When RuSi [Pmmn] is calculated with PBEsol+DMFT, the Sommerfeld coefficient is 2.560 mJ/(mol K²).

We ran PBEsol+DMFT on Co3Ni2Ag [P-6m2] and found that its Sommerfeld coefficient is 91.86 mJ/(mol K²).

We ran PBEsol+DMFT on Co$_6$PtNi [C2/m] and found that its Sommerfeld coefficient is 124.40 mJ/(mol K²).

We ran PBEsol+DMFT on LaRhSi [P2$_1$3] and found that its Sommerfeld coefficient is 2.205 mJ/(mol K²).

We ran PBEsol+DMFT on L10 CoPt (+3.38% shear strain between [100] and [001]) and found that its Sommerfeld coefficient is 44.74 mJ/(mol K²).

When Zr$_2$CrAu [P4/mmm] is calculated with PBEsol+DMFT, the Sommerfeld coefficient is 11.868 mJ/(mol K²).

When L21 TiCo$_2$Si is calculated with PBEsol+DMFT, the Sommerfeld coefficient is 21.344 mJ/(mol K²).

We ran PBEsol+DMFT on the (101) surface of RuNi2Ga3 [P4/mmm] (8.4 Å film) and found that its Sommerfeld coefficient is 11.628 mJ/(mol K²).

When RhAl$_5$ [P4/mmm] is calculated with PBEsol+DMFT, the Sommerfeld coefficient is 4.932 mJ/(mol K²).

When Ti$_5$Co$_4$Al [P4/mmm] (-2% biaxial strain in the (110) plane) is calculated with PBEsol+DMFT, the Sommerfeld coefficient is 49.67 mJ/(mol K²).

When La$_4$HfZrRu$_2$As$_4$O$_4$ [I-42m] is calculated with PBEsol+DMFT, the Sommerfeld coefficient is 22.16 mJ/(mol K²).

When Co5NiAl6 [Cmmm] is calculated with PBEsol+DMFT, the Sommerfeld coefficient is 22.88 mJ/(mol K²).

Experiment gives PdTe (P63/mmc) a Sommerfeld coefficient of 6.3 mJ/(mol K²) (below 10 K, from the heat capacity, on a polycrystal). When kotulskite (palladium monotelluride) (PdTe) (-2.25% uniaxial strain along [0001]) is calculated with PBEsol+DMFT, the Sommerfeld coefficient is 2.722 mJ/(mol K²).

When YNi$_2$GeAs [Fmm2] is calculated with PBEsol+DMFT, the Sommerfeld coefficient is 5.695 mJ/(mol K²).

When CsRh$_2$As$_2$(1 0 1) [I4/mmm] (11.5 Å film) is calculated with PBEsol+DMFT, the Sommerfeld coefficient is 7.540 mJ/(mol K²).

When MoAu$_2$ [Cmcm] (on the lattice of MoPd2) is calculated with PBEsol+DMFT, the Sommerfeld coefficient is 6.561 mJ/(mol K²).

When Ta2VWN4 [P3m1] (-3.6% biaxial strain in the (0001) plane, other dimensions held) is calculated with PBEsol+DMFT, the Sommerfeld coefficient is 4.488 mJ/(mol K²).

When Hf3NiGe2 [Pnma] is calculated with PBEsol+DMFT, the Sommerfeld coefficient is 7.764 mJ/(mol K²).

We ran PBEsol+DMFT on ZrCrSi$_4$C$_6$ [Pmm2] (-1% uniaxial strain along [001]) and found that its Sommerfeld coefficient is 13.57 mJ/(mol K²).

We ran PBEsol+DMFT on MgZrPdIn [F-43m] and found that its Sommerfeld coefficient is 4.424 mJ/(mol K²).

We ran PBEsol+DMFT on LaNiO$_3$(0 1 0) [C2/c] (8.2 Å film) and found that its Sommerfeld coefficient is 14.270 mJ/(mol K²).

When Ta$_2$VN$_3$ [Cm] (on the lattice of Ta2NbN3) is calculated with PBEsol+DMFT, the Sommerfeld coefficient is 1.002 mJ/(mol K²).

When a slab model of the (11-20) surface of CuO$_2$Br (about 9 Å thick (on the ordered crystal's own axes)) is calculated with PBEsol+DMFT, the Sommerfeld coefficient is 17.612 mJ/(mol K²).

We ran PBEsol+DMFT on the (100) surface of TbNi2P2 [I4/mmm] (7.7 Å film) and found that its Sommerfeld coefficient is 4.900 mJ/(mol K²).

We ran PBEsol+DMFT on VRuCoGa(1 1 0) [F-43m] (4.1 Å film) and found that its Sommerfeld coefficient is 10.816 mJ/(mol K²).

When the (001) surface of FeRhS4 [P21/c] (11.0 Å film) is calculated with PBEsol+DMFT, the Sommerfeld coefficient is 21.576 mJ/(mol K²).

As measured, Co (hex, P63/mmc) has a Sommerfeld coefficient of 4.7 mJ/(mol K²). We ran PBEsol+DMFT on Co [Pm-3n] and found that its Sommerfeld coefficient is 22.13 mJ/(mol K²).

When TiSTe [R-3m] is calculated with PBEsol+DMFT, the Sommerfeld coefficient is 3.084 mJ/(mol K²).

We ran PBEsol+DMFT on Y2Pd5PtSi [Cm] and found that its Sommerfeld coefficient is 6.264 mJ/(mol K²).

We ran PBEsol+DMFT on ScZrRh2 [Fm-3m] and found that its Sommerfeld coefficient is 8.224 mJ/(mol K²).

We ran PBEsol+DMFT on ZrTiTe4 [P2/m] (-1% uniaxial strain along [001]) and found that its Sommerfeld coefficient is 5.400 mJ/(mol K²).

When a 2D slab of Hf$_2$VSnS$_8$ [P2/m] (1 layer) is calculated with PBEsol+DMFT, the Sommerfeld coefficient is 34.51 mJ/(mol K²).